Computed values

r2SCAN+U predicts that the silver magnesium manganese oxide Ag₂MgMnO₄ in P2/m, No. 10 has a highest phonon frequency ω_max of 676 cm^-1, an ω_LO,max at Γ of 665 cm^-1, a mean vibrational frequency of 350 cm^-1, a T_D derived from the average phonon frequency of 672 K, a largest phonon band gap of 0 cm^-1 and a phonon zero-point energy E_ZP of 65.2 meV atom⁻¹. GFN1-xTB (tight binding) gives ordered Ga₀.₂Al₀.₈P₀.₄As₀.₆ in I4̄m2, No. 119 a lowest Γ-point phonon frequency excluding acoustic modes (imaginary reported as negative) of 55.83 cm^-1. r2SCAN and HSE06 gives the lithium calcium ruthenium oxide LiCa₃RuO₆ in R3̄c, No. 167 a static relative permittivity of 16. r2SCAN+rVV10 predicts that YSbTe in Pnma has a stiffness coefficient c11 of 112 GPa, a stiffness coefficient c12 of 51.1 GPa, a stiffness coefficient c13 of 38.1 GPa, a stiffness coefficient c22 of 113 GPa, a stiffness coefficient c23 of 36.8 GPa and a stiffness coefficient c33 of 108 GPa. DFT-HSE06 predicts that interstitial F in amorphous Si4O5N2 (mean over sites) (remark: this method failed its lab check in oxides; a learned potential made the glass; HSE06 spreads holes too much in silica; the carrier often lies away from the defect) has an E(−/0) - E_VBM of 1.36 eV and an E_CBM - E(−/0) of 4.09 eV. r2SCAN+rVV10 gives a (100) slab of barium magnesium arsenide Ba₂MgAs₂ in Cmc2₁, No. 36 (outermost layer Ba₂MgAs₂, subsurface Ba₂MgAs₂, from the bulk band edges) a valence band maximum below the vacuum level of 3.6 eV. r2SCAN with HSE06 band edges predicts that Ho replacing Zn in brannerite-type O₆V₂Zn (remark: further charges may be stable) has a zero-phonon line for hole capture in charge state 0 of 2.82 eV, a Franck-Condon shift d_FC for capture of a hole by a center of charge 0 of 0.65 eV, an average vibrational quantum for hole capture by a center of charge 0 of 84 meV, a classical barrier ΔE_b for non-radiative hole capture in the 0 charge state of 1.80 eV, a peak emission energy E_em for hole capture at charge 0 (if radiative) of 2.17 eV and a spectral width of the emission at T = 300 K (h⁺ capture, initial q = 0) of 0.57 eV. DFT-PBEsol predicts that CdCl₆GeK₂ in R3, No. 146 has a static relative permittivity of 20. DFT-r2SCAN gives Ba4Zn in Pm-3m a calculated VBM–CBM gap of 0.0 eV. r2SCAN+rVV10 predicts that Mo4STe7 in P3m1 (-1% uniaxial strain along [0001]) has a mean atomic volume of 24 Å³ per atom. DFT-r2SCAN gives quartz-type AsGaO₄ (at T = 300 K) a frequency at 50% cumulative lattice thermal conductivity for 100 nm grains of 58 cm^-1 and a frequency at 90% cumulative lattice thermal conductivity for 100 nm grains of 152 cm^-1. DFT-r2SCAN predicts that the copper scandium nitride CuSc₄N₃ in P6₃/mmc, No. 194 has a magnetic moment per atom of 0.1 μB/atom. r2SCAN+U gives brannerite-type MnV2O6 in C2/m a mean atomic volume of 11 Å³ per atom. Measurements on MnV2O6 (C2/m) find a volume of 11.39 Å³/atom (diffraction). r2SCAN+U predicts that CoFe₄Mo₅O₃₀Sr₁₀ in P1, No. 1 has a magnetic moment per atom of 0.3 μB/atom. DFT-r2SCAN predicts that the Ti-Co-Cu compound Ti₆Co₅Cu in Immm, No. 71 has a (ρλ)_max (worst transport axis) of 13.5 ×10⁻¹⁶ Ω m² and a degree of spin polarization of the current of 63 %. r2SCAN + spin-orbit coupling gives hole carriers in yttrium scandium nitride Y₂ScN₃ in P3̄m1, No. 164 (remark: The undoped crystal's own electrons and holes change the coefficient by 10 μV/K or more up to 10¹⁹ per cm³ at 600 K and up to 10¹⁹ at 900 K, and the second set's often at heavier doping and lower temperature too. Those values, of which some even have their sign reversed, hang on the gap, and on giving electrons and holes the same relaxation time. r2SCAN usually makes a gap too narrow. HSE06 gives these bands a gap of 0.98 eV) a thermopower S with 1e+18 carriers/cm³ at 900 K of -106 μV/K, a thermopower S with 1e+19 carriers/cm³ at 900 K of 165 μV/K, a thermopower S with 1e+20 carriers/cm³ at 900 K of 274 μV/K and a thermopower S with 1e+21 carriers/cm³ at 900 K of 122 μV/K.